Compound & Symmetry & Case & measured & Method & Result \\
\hline
orthorhombic Y3WB7 & Cmcm & - & - & HSE06+SOC & intrinsic Seebeck coefficient along the c axis at room temperature -32 uV/K; intrinsic Seebeck coefficient along the c axis at 600 K -16 uV/K; intrinsic Seebeck coefficient along the c axis at 900 K -6 uV/K \\
orthorhombic germanium(II) telluride (GeTe) & Pmmn & - & GeTe (R3m): bulk modulus 36.7 GPa (resonant ultrasound spectroscopy at room temperature) & r2SCAN+rVV10 & B 32.4 GPa \\
monoclinic NiCu5 & C2/m & - & - & MACE-MPA-0 (machine-learned potential) & heat of formation 0.00 eV/atom \\
monoclinic bismuth disulfide (BiS2) & C2/m & sulfur-site vacancy (VS), site 4i at 0.42 0 0.47, in the growth that favours it most & - & r2SCAN+rVV10 with HSE06 band edges & E_form (E_F at midgap) 0.69 eV \\